## amorphous Si74N17H9 (2.413 g/cc)
r²SCAN+rVV10 results
remark: a learned potential made the glass
vibrational entropy at 300 K: 1.97 k_B per atom
zero-point vibrational energy (ZPVE): 85.8 meV per atom

## Ba2 Cr1 Cu2 F12 [P-1, #2]
DFT (r2SCAN) results
energy above the hull (EAH): 0.0 meV per atom
cohesion energy: 4.53 eV per atom
electronic density of states at the Fermi level N(EF): 0.25 per eV per atom
bare linear specific-heat coefficient γb: 10.0 mJ/(mol K²)
D_calc: 5.06 g/cm3

## Ti2O(PO4)2·2H2O [P-1, #2]
r²SCAN+rVV10, harmonic results
r2SCAN ratio of the top to the bottom of the first phonon gap (1 if gapless): 1.01
zero-point energy (r2SCAN): 136.6 meV per atom
harmonic vibrational entropy at 298 K from r2SCAN: 262 J/(mol K)

## otavite (CdCO3) [R-3c, #167]
DFT (r2SCAN) results
isochoric heat capacity CV at T = 50 K: 19.0 J/(mol K)
isochoric heat capacity CV at T = 100 K: 43.0 J/(mol K)
isochoric heat capacity CV at T = 200 K: 66.5 J/(mol K)
isochoric heat capacity CV at T = 298 K: 80.0 J/(mol K)
isochoric heat capacity CV at T = 600 K: 104.0 J/(mol K)
isochoric heat capacity CV at T = 1000 K: 115.5 J/(mol K)
measured: heat capacity = 82.39 J/(mol K) (G0_2 (calcite type), 298.15 K)

## amorphous As15Te33Se26S26
r²SCAN+rVV10 results
remark: a learned potential made the glass
vibrational entropy at 300 K: 5.16 k_B per atom
zero-point vibrational energy (ZPVE): 26.3 meV per atom

## Pd4 Rh1 [R-3m, #166]
DFT (r2SCAN) results
energy above the hull (EAH): 28 meV per atom
cohesion energy: 4.34 eV per atom
electronic density of states at the Fermi level N(EF): 1.07 per eV per atom
bare linear specific-heat coefficient γb: 12.55 mJ/(mol K²)
D_calc: 11.87 g/cm3

## Au1 Cu1 La4 [Pnma, #62]
DFT (r2SCAN) results
energy above the hull (EAH): 65 meV per atom
cohesion energy: 4.15 eV per atom
electronic density of states at the Fermi level N(EF): 1.00 per eV per atom
bare linear specific-heat coefficient γb: 14.22 mJ/(mol K²)
D_calc: 7.73 g/cm3
formation energy with SOC: -0.317 eV per atom

## Hf3B4 [Immm]
DFT (r2SCAN) results
isochoric heat capacity CV at T = 50 K: 19.6 J/(mol K)
isochoric heat capacity CV at T = 100 K: 53.2 J/(mol K)
isochoric heat capacity CV at T = 200 K: 97.3 J/(mol K)
isochoric heat capacity CV at T = 298 K: 126.7 J/(mol K)
isochoric heat capacity CV at T = 600 K: 159.6 J/(mol K)
isochoric heat capacity CV at T = 1000 K: 168.7 J/(mol K)

## Co4 Lu1 V1 [F-43m, #216]
PBEsol+DMFT results
Sommerfeld constant: 33.678 mJ/(mol K²)

## Mn1 Ni1 Zr1 [Imma, #74]
DFT (r2SCAN) results
energy above the hull (EAH): 5 meV per atom
cohesion energy: 4.84 eV per atom
electronic density of states at the Fermi level N(EF): 0.73 per eV per atom
bare linear specific-heat coefficient γb: 5.16 mJ/(mol K²)
D_calc: 7.44 g/cm3

## Ba1 S4 Sn3 [Pm, #6]
r²SCAN+rVV10, harmonic, at constant volume results
CV(298 K) from r2SCAN harmonic phonons: 189.6 J/(mol K)

## CrC [Cmcm], on the lattice of CrB
PBEsol+DMFT results
Sommerfeld constant: 5.024 mJ/(mol K²)

## C1 Mg1 Sn1 Y2 [P4/mmm, #123]
DFT (r2SCAN) results
energy above the hull (EAH): 0.0 meV per atom
cohesion energy: 4.80 eV per atom
electronic density of states at the Fermi level N(EF): 0.09 per eV per atom
bare linear specific-heat coefficient γb: 1.10 mJ/(mol K²)
D_calc: 5.16 g/cm3
formation energy with SOC: -0.635 eV per atom

## Al1 Ga1 Ta6 [R-3, #148]
DFT (r2SCAN) results
energy above the hull (EAH): 85 meV per atom
cohesion energy: 6.92 eV per atom
electronic density of states at the Fermi level N(EF): 1.02 per eV per atom
bare linear specific-heat coefficient γb: 19.20 mJ/(mol K²)
D_calc: 14.21 g/cm3
formation energy with SOC: -0.151 eV per atom

## C3 In1 Ti4 [P6_3/mmc, #194]
DFT (r2SCAN) results
energy above the hull (EAH): 1 meV per atom
cohesion energy: 6.41 eV per atom
electronic density of states at the Fermi level N(EF): 0.26 per eV per atom
bare linear specific-heat coefficient γb: 4.96 mJ/(mol K²)
D_calc: 5.65 g/cm3

## Al2 Zn15 Zr2 [R-3m, #166]
DFT (r2SCAN) results
energy above the hull (EAH): 43 meV per atom
cohesion energy: 2.31 eV per atom
electronic density of states at the Fermi level N(EF): 0.26 per eV per atom
bare linear specific-heat coefficient γb: 11.6 mJ/(mol K²)
D_calc: 7.14 g/cm3

## B12 La1 Sr1 [P4/mmm, #123]
DFT (r2SCAN) results
energy above the hull (EAH): 0.0 meV per atom
cohesion energy: 6.30 eV per atom
electronic density of states at the Fermi level N(EF): 0.08 per eV per atom
bare linear specific-heat coefficient γb: 2.5 mJ/(mol K²)
D_calc: 4.09 g/cm3

## La2 Ni2 Pd1 [P4/mbm, #127]
DFT (r2SCAN) results
energy above the hull (EAH): 90 meV per atom
cohesion energy: 4.67 eV per atom
electronic density of states at the Fermi level N(EF): 0.63 per eV per atom
bare linear specific-heat coefficient γb: 7.50 mJ/(mol K²)
D_calc: 8.11 g/cm3

## Ce1 In1 Pt1 [P-62m, #189]
DFT (r2SCAN) results
50 K vibrational entropy: 23.7 J/(mol K)
100 K vibrational entropy: 60.6 J/(mol K)
200 K vibrational entropy: 107.7 J/(mol K)
298 K vibrational entropy: 136.5 J/(mol K)
600 K vibrational entropy: 188.4 J/(mol K)
1000 K vibrational entropy: 226.5 J/(mol K)

## MgAg5Sb [P4/mmm]
DFT (r2SCAN) results
energy above the hull (EAH): 146 meV per atom
cohesion energy: 2.63 eV per atom
electronic density of states at the Fermi level N(EF): 0.38 per eV per atom
bare linear specific-heat coefficient γb: 6.37 mJ/(mol K²)
D_calc: 8.18 g/cm3
formation energy with SOC: 0.023 eV per atom

## C49 TiSi2 [Cmcm]
PBEsol+DMFT results
Sommerfeld constant: 1.815 mJ/(mol K²)
measured: TiSi2 (Fddd): Sommerfeld coefficient = 3.36 mJ/(mol K²) (from 1.6 to 22 K, from the heat capacity, on a single crystal)

## La1 Mg5 P4 [P-3m1, #164]
DFT (r2SCAN) results
energy above the hull (EAH): 20 meV per atom
cohesion energy: 3.57 eV per atom
electronic density of states at the Fermi level N(EF): 0.15 per eV per atom
bare linear specific-heat coefficient γb: 3.5 mJ/(mol K²)
D_calc: 3.06 g/cm3

## LaMnNP [P4/nmm]
PBEsol+DMFT results
Sommerfeld constant: 20.428 mJ/(mol K²)

## Ge1 Pt1 Te1 [Pmn2_1, #31]
DFT (r2SCAN) results
energy above the hull (EAH): 45 meV per atom
cohesion energy: 4.40 eV per atom
electronic density of states at the Fermi level N(EF): 0.11 per eV per atom
bare linear specific-heat coefficient γb: 0.81 mJ/(mol K²)
D_calc: 10.12 g/cm3
formation energy with SOC: -0.443 eV per atom

## Cu3 Nb1 [Pm-3m, #221]
PBEsol+DMFT results
Sommerfeld constant: 24.756 mJ/(mol K²)

## Ba2 Cr1 Te7 Th1 [Pnma, #62]
r²SCAN+rVV10 results
energy above the hull (EAH): 5 meV per atom
cohesion energy: 4.21 eV per atom
electronic density of states at the Fermi level N(EF): 0.09 per eV per atom
bare linear specific-heat coefficient γb: 2.4 mJ/(mol K²)
D_calc: 6.47 g/cm3
formation energy with SOC: -1.294 eV per atom

## In2 Ir3 Nb1 [P4/mmm, #123]
DFT (r2SCAN) results
energy above the hull (EAH): 166 meV per atom
cohesion energy: 5.76 eV per atom
electronic density of states at the Fermi level N(EF): 0.51 per eV per atom
bare linear specific-heat coefficient γb: 7.20 mJ/(mol K²)
D_calc: 15.09 g/cm3
formation energy with SOC: -0.307 eV per atom

## Fe2 Pt4 Rh3 [C2/m, #12]
DFT (r2SCAN) results
energy above the hull (EAH): 49 meV per atom
cohesion energy: 5.57 eV per atom
electronic density of states at the Fermi level N(EF): 0.89 per eV per atom
bare linear specific-heat coefficient γb: 18.99 mJ/(mol K²)
D_calc: 15.56 g/cm3
formation energy with SOC: -0.185 eV per atom

## Lu1 Ni5 [P6/mmm, #191]
PBEsol+DMFT results
Sommerfeld constant: 37.986 mJ/(mol K²)

## Cu1 F5 Ni1 [P-1, #2]
DFT (r2SCAN) results
energy above the hull (EAH): 51 meV per atom
cohesion energy: 3.71 eV per atom
electronic density of states at the Fermi level N(EF): 0.16 per eV per atom
bare linear specific-heat coefficient γb: 2.59 mJ/(mol K²)
D_calc: 4.40 g/cm3

## Sr5Nb4O15 [P321], element: O
harmonic phonons in HSE06 (as a correction to r²SCAN's) results
ω_upper/ω_lower of the lowest phonon gap (HSE06, 1 if none): 1.01
vibrational zero-point energy (ZPE) with the HSE06 hybrid functional: 60.2 meV per atom
lattice vibrational entropy at 298 K from HSE06 harmonic phonons: 552 J/(mol K)
CV (298 K, harmonic, HSE06): 475 J/(mol K)
average vibrational frequency of oxygen atoms with the HSE06 hybrid functional: 406 cm^-1
HSE06 mean force constant of O: 200 N/m
measured: Sr5Nb4O15 (P-3c1): standard entropy = 524.4 J/(mol K) (298 K, literature standard entropy); Sr5Nb4O15 (phase not stated): heat capacity = 477.2 J/(mol K) (298.15 K)

## PdWS2Se2 [C2/m]
PBEsol+DMFT results
Sommerfeld constant: 7.644 mJ/(mol K²)